Simulation summary

According to r²SCAN, PbPd₂Pa₂S₆ (P1̄, triclinic) has a ΔH_f of -1.3 eV atom⁻¹. At the r²SCAN level, Cs2SrCd2S4 (C2/m) (on the lattice of Cs2SrZn2S4) shows a mean NN distance of 2.751 angstrom and an average nearest-neighbor distance at the 4-coordinate Cd site of 2.556 angstrom. At the r²SCAN level, the (110) surface of Al2TiO5 (Cmc21) (ending in 2 O over O) shows a surface energy σ of 1.1 J m⁻². According to r2SCAN+rVV10, CdSn₂I₆ (C2/m, monoclinic) (-1% [100] uniaxial strain) has a strain energy of 0.199 meV/atom and a uniaxial stress (tension positive) of -0.144 GPa. According to GGA-PBEsol, Ni₃Pt₄Zn (I4/mmm, tetragonal) has a current-weighted electron mean free path at room temperature of 14 nm and a conductivity spin polarization (σ_maj − σ_min)/(σ_maj + σ_min) of 55 %. According to r2SCAN+SOC, La₄InCl₅ (C2/m, monoclinic) has a density of electronic states g(E) within roughly 0.4 eV on either side of the Fermi level of 0.518 states/eV per atom. According to SevenNet-l3i5 (machine-learned potential), CrMo₂C₂ (R3̄m, rhombohedral) has a ΔH_f of 0.0 eV atom⁻¹. At the r²SCAN level, AcAg₂InF₈ (P2/m, monoclinic) shows an energy above the ground-state hull of 86 meV/atom, an atomization energy per atom of 4.34 eV atom⁻¹, a mass density of 6.40 g/cc and a formation energy E_f calculated with spin–orbit coupling (SOC) of -2.774 eV atom⁻¹. At the r2SCAN+U level, the (1 0 0) facet of trirutile Cr₂WO₆ (outermost layer 3 O, subsurface Cr₂W) shows a local moment on the chromium atoms nearest the surface of 2.23 Bohr magnetons. According to r²SCAN, PtCuAu₆ (Fm3̄m, cubic) has a cell volume per atom of 17 Å^3/atom. According to r²SCAN, Gd₃(BO₃)₂F₃ (C2/c, monoclinic) has an electron DOS mass m_de of 37 mₑ, an effective DOS N_c (T = 300 K) of 5.6e+21 cm^-3, a spacing of the two lowest conduction bands in the spin channel of the CBM of 0.00 eV, an energy offset to the CBM of the other spin channel of 0.20 eV, an effective hole mass of 7.8 mₑ and a hole density-of-states effective mass of 10 mₑ. At the r2SCAN+rVV10 level, a bilayer with Mo₀.₂₅W₀.₇₅Te₂ on top of GaS shows an interfacial binding energy (E_b) of 14.5 meV/Å², an interlayer separation of 3.73 angstrom and an interface dipole Δ of 0.0265 eV. Experiment gives NiTi (P21/m) a volume of 13.68 Å³/atom (diffraction). According to HSE, monoclinic NiTi has a cell volume per atom of 13 Å^3/atom. According to r2SCAN + spin-orbit coupling, orthorhombic BaSi₂ (Pnma, orthorhombic) (remark: The undoped crystal's own electrons and holes change the coefficient by 10 μV/K or more up to 10¹⁸ per cm³ at 900 K, and the second set's often at heavier doping and lower temperature too. Those values hang on the gap, and on giving electrons and holes the same relaxation time. r2SCAN usually makes a gap too narrow. HSE06 gives these bands a gap of 1.28 eV) has a S_undoped(600 K) of -37 μV K⁻¹ and a S_undoped(900 K) of -107 μV K⁻¹. At the r2SCAN+rVV10 level, WTeSe (C2/m, monoclinic) shows a ΔH_f of -0.3 eV atom⁻¹. At the r²SCAN level, Ta₂VMn₃ (P4/mmm, tetragonal) shows a V_zz at the Ta nucleus of 1.37 ×10²¹ V/m², a η_Q(Ta) of 0.00, an absolute value of eQV_zz/h at the tantalum nucleus of 105 MHz, a Ta NQR frequency ν_NQR (highest line) of 22.5 MHz, a V_zz at the V nucleus of -1.15 ×10²¹ V/m² and a η_Q(V) of 0.00.